First-principles data

compound; symmetry; case; functional; remark; result; measured
LaSn₅; Immm; -; DFT-r2SCAN; -; N(EF) with SOC 0.48 per eV per atom; -
Sr₂Nb₅O₉; P4/mmm; -; PBEsol+DMFT at 600 K, paramagnetic; -; "DMFT mass enhancement 1/Z 1.14; coefficient of the T-linear electronic heat capacity per formula unit in DMFT 11.8 mJ/(mol K²); instantaneous on-site magnetic moment m_inst (DMFT) 1.547 μ_B; long-time μ_loc (DMFT) 0.12 μ_B; theoretical paramagnetic-phase band gap from dynamical mean-field theory 0.0 eV"; -
YInSe₃; R3m; -; r²SCAN+rVV10; -; "ratio of bulk modulus to shear modulus 2.20; longitudinal elastic wave velocity (vl) 3.40 km s⁻¹; transverse wave speed cT 1.81 km s⁻¹; mean acoustic wave velocity 2.02 km s⁻¹; Debye temperature TD 196 K; κ_min 0.42 W/m-K"; -
YSnGe₂; P4/mmm; -; DFT-r2SCAN; -; "width of the hyperbolic region 0.00 eV; mean ε2 over 800–2500 nm (interband only, no Drude term) 56"; -
BaSr₂MgSi₂O₈; P3̄m1; vacancy on the Mg sublattice (V_Mg); r²SCAN with HSE06 band edges; -; "ZPL of the conduction-band-to-defect transition (initial charge state -1) 5.35 eV; lattice reorganization energy λ (e⁻ capture, initial q = -1) 1.28 eV; average phonon energy ⟨ħω⟩ for electron trapping at a defect of charge -1 59 meV; lower bound to the Huang-Rhys S factor for electron capture at a centre in charge state -1 21.7; classical nonradiative multiphonon (NMP) barrier for electron capture in charge state -1 3.25 eV; Eem (radiative e⁻ capture, initial charge -1) 4.07 eV"; -
VSI; C2/m; -; DFT-HSE06; -; theoretical energy gap 0.98 eV; -
C₁₃H₁₆O₄S; P2₁; -; r²SCAN+rVV10 shifted to the HSE06 gap; -; "long-wavelength limit of the optical refractive index n∞ 1.71; ε∞ 2.92; n(589 nm) 1.75; Δn (long-wavelength limit) 0.154; birefringence at 589 nm 0.176; Abbe value 27"; -
cesium fluorosulfonate (100) surface; P2₁/c; terminated by F over O, from the bulk band edges; DFT-HSE06; -; surface ionization potential (IP) 8.16 eV; -
Mg₂PdF₈; C2/m; -; r²SCAN shifted to the HSE06 gap; -; "photon energy hν at the 1 per micron onset of direct absorption 4.26 eV; theoretical absorption onset relative to the band gap 0.12 eV; photon energy hν at the 10 per micron onset of direct absorption 5.31 eV; absorption coefficient at 589 nm from direct transitions 0.00 per μm; limiting efficiency of a 0.5-micrometre-thick solar cell based on the direct absorption spectrum 0.0 %"; -
gallium metaphosphate (010) surface; P2₁/c; terminated by O over PO, from the bulk band edges; DFT-HSE06; -; E_vac − E_CBM 3.28 eV; -
YBiMoO₆; P3̄1c; -; r²SCAN shifted to the HSE06 gap; -; "theoretical absorption onset relative to the band gap 0.70 eV; photon energy hν at the 10 per micron onset of direct absorption 3.03 eV; absorption coefficient at 589 nm from direct transitions 0.00 per μm; limiting efficiency of a 0.5-micrometre-thick solar cell based on the direct absorption spectrum 8.2 %"; -
Fe₃Ni₈; C2/m; -; DFT-r2SCAN; -; "C44 138 GPa; C55 85.8 GPa; C66 139 GPa; C15 -34.0 GPa; C25 0.9 GPa; C35 37.3 GPa"; -
Ba5Ir2O10; C2221; -; PBEsol+U; signs depend on the cell's orientation; "piezoelectric strain tensor component d14 2.0 pC/N; piezoelectric strain tensor component d25 1.2 pC/N; piezoelectric strain tensor component d36 3.5 pC/N"; -
In₂AlSb₃; I4̄m2; calculated at 600 K; r²SCAN+rVV10; -; "lattice thermal conductivity κL in the a direction 5.6 W/m-K; lattice thermal conductivity κl in the b direction 5.6 W/m-K; lattice thermal conductivity along the c axis 3.4 W/m-K"; -
Ba₂Sr₄Sb₃F₂; I4/mmm; -; r²SCAN+rVV10; -; "reflectivity (450 nm) 32 %; reflectivity (550 nm) 28 %; reflectivity (633 nm) 24 %; reflectivity (650 nm) 23 %"; -
TaNb₂Mo₄; R3m; -; PET-OMAD-S (machine-learned potential); -; formation energy 0.31 eV/atom; -
powellite (calcium molybdenum oxide); -; -; HSE06@PBE; -; theoretical energy gap 5.22 eV; band gap = 4.76 eV (single crystal, optical absorption edge)
Ni₂Al₂Si; Pmmn; -; DFT-r2SCAN; -; "EFG Vzz (Si) 3.18 ×10²¹ V/m²; EFG asymmetry parameter η at the Si site 0.91"; -
Ca2AgTaO6; P21/m; -; DFT-r2SCAN; -; "ratio of bulk modulus to shear modulus 2.22; longitudinal elastic wave velocity (vl) 5.54 km s⁻¹; transverse wave speed cT 2.94 km s⁻¹; mean acoustic wave velocity 3.28 km s⁻¹; Debye temperature TD 417 K; κ_min 1.2 W/m-K"; -
Fm-3m Ir2P(110) on F-43m ZnS(110); -; -; r²SCAN+rVV10; -; "minimum distance across the interface d_min 2.31 Å; interface dipole 0.0499 eV"; -
BaErCuSe₃; Cmcm; -; r²SCAN+rVV10; without LO-TO splitting; maximum zone-center phonon frequency (no LO-TO splitting) 197 cm^-1; -
KGaSe₂; C2/c; -; DFT-r2SCAN; -; static k value 7.8; -
BaGa2As; Cm; -; r²SCAN+rVV10; -; "imaginary part of the interband dielectric function at 0.5 eV 11; imaginary part of the interband dielectric function at 0.75 eV 7.7; imaginary part of the interband dielectric function at 1 eV 12; imaginary part of the interband dielectric function at 1.25 eV 15; imaginary part of the interband dielectric function at 1.5 eV 18; imaginary part of the interband dielectric function at 2 eV 18"; -
gamma′-gallium(II) selenide; -; -; r²SCAN+rVV10; -; net magnetic moment μ 0.00 Bohr magnetons per atom; -
LaY₃Ag₂; P4/mmm; -; SOGGA; -; density of states within about 0.4 eV of the Fermi energy 1.088 states/eV per atom; -
IrRh₄Al₅; P4/mmm; neutral vacancy on the Al sublattice (V_Al) (site 3 of 3), 40-atom host supercell; r²SCAN+SOC; -; density of states within about 0.4 eV of the Fermi energy 0.186 states/eV per atom; -
La₂PdPt; P2₁/m; -; DFT-r2SCAN; -; "free-carrier plasma frequency 4.51 eV; r.m.s. Fermi speed 5.31 ×10⁵ m/s; product of resistivity and mean free path 13.6 ×10⁻¹⁶ Ω m²; lowest plasma frequency ωp 3.96 eV; largest intraband plasma frequency 5.15 eV; product of resistivity and electron mean free path along the most favourable axis 10.4 ×10⁻¹⁶ Ω m²"; -
LaZnSn; P6₃/mmc; -; DFT-r2SCAN; -; "free-carrier plasma frequency 3.38 eV; r.m.s. Fermi speed 4.22 ×10⁵ m/s; product of resistivity and mean free path 19.2 ×10⁻¹⁶ Ω m²; lowest plasma frequency ωp 2.83 eV; largest intraband plasma frequency 3.63 eV; product of resistivity and electron mean free path along the most favourable axis 17.4 ×10⁻¹⁶ Ω m²"; -
Ni₃Zn₇; C2/m; -; DFT-r2SCAN; -; "unscreened free-carrier plasma energy ħω_p 6.65 eV; smallest eigenvalue of the unscreened plasma frequency tensor 6.07 eV; lowest plasmon excitation energy 13.70 eV; −ε′/ε″ (633 nm) 0.20; absorptance averaged over the solar spectrum in the opaque limit 34 %; visible light transmittance of a 10 nm film 34 %"; -
Y₃CrGa₃Ge₂; P6̄2m; -; DFT-r2SCAN; -; "Fermi-level DOS projected onto Y 4d orbitals (per eV per Y atom) 0.32; Fermi-level DOS projected onto Cr 3d orbitals (per eV per Cr atom) 0.30; Fermi-level DOS projected onto Ga 4s orbitals (per eV per Ga atom) 0.010; Fermi-level DOS projected onto Ga 4p orbitals (per eV per Ga atom) 0.11; Fermi-level DOS projected onto Ge 4s orbitals (per eV per Ge atom) 0.012; Fermi-level DOS projected onto Ge 4p orbitals (per eV per Ge atom) 0.085"; -
junction between β-Ga₂O₃ and β-Al₀.₇₅In₀.₅Ga₀.₇₅O₃, (010) orientation, at the in-plane lattice constant of β-Ga₂O₃; -; -; a dielectric-dependent hybrid + SOC; this method failed a lab check: barrier for holes; valence-band edge of β-Ga₂O₃ above that of β-Al₀.₇₅In₀.₅Ga₀.₇₅O₃ -0.054 eV; -
Ca4Cu3Zn; Pmm2; -; DFT-r2SCAN; -; "Drude plasma frequency in the a direction 4.2 eV; b-axis plasma energy 5.2 eV; ωp (E ∥ c) 3.4 eV"; -